{"compound": "Cu₄Se₄Ti", "space_group": "No. 121", "system": "(112) slab, 4 Cu termination above 4 Se, from the bulk band edges", "method": "r2SCAN", "valence band maximum below the vacuum level [eV]": 5.27}
{"compound": "CuMg₂", "space_group": "No. 70", "system": "(012) slab", "method": "r2SCAN", "WF [eV]": 3.77}
{"compound": "Bi₂BrNdO₄", "space_group": "No. 123", "system": "neodymium-site vacancy", "method": "r2SCAN with HSE06 band edges", "remark": "further charges may be stable", "number of unpaired electrons outside 4f shells in charge state +2": 1, "number of unpaired electrons outside 4f shells in charge state -2": 1, "number of unpaired electrons outside 4f shells in charge state -3": 0.00}
{"compound": "SrTe", "space_group": "No. 194", "system": "+1.2% strain applied along the [112̄0] axis", "experimental value": "unstrained SrTe (Fm-3m): smallest direct gap = 3.6 eV (optical spectroscopy)", "method": "evGW0@r2SCAN", "computed smallest valence-to-conduction band gap at the same k-point [eV]": 3.611}
{"compound": "AgAu₂PS₄", "space_group": "No. 23", "method": "HSE06", "computed monolayer bandgap E_g [eV]": 2.90}
{"compound": "V4W3Mo4", "space_group": "I4/mmm", "method": "r2SCAN", "elastic modulus c11 [GPa]": 453, "elastic modulus c12 [GPa]": 155, "elastic modulus c13 [GPa]": 161, "elastic modulus c33 [GPa]": 445, "elastic modulus c44 [GPa]": 70.7, "elastic modulus c66 [GPa]": 83.0}
{"compound": "Cl₃FrNi", "space_group": "No. 194", "method": "r2SCAN+U+rVV10", "mean atoms-in-molecules (AIM) charge on Fr [e]": 0.89, "mean atoms-in-molecules (AIM) charge on Ni [e]": 1.16, "mean atoms-in-molecules (AIM) charge on Cl [e]": -0.69}
{"compound": "AgIrMo₅Ti", "space_group": "No. 25", "system": "neutral molybdenum-site vacancy (site 1 of 3), 32-atom simulation cell", "method": "r2SCAN", "average outward displacement of the defect's nearest neighbors [angstrom]": -0.026, "maximum atomic displacement in the host lattice [angstrom]": 0.203}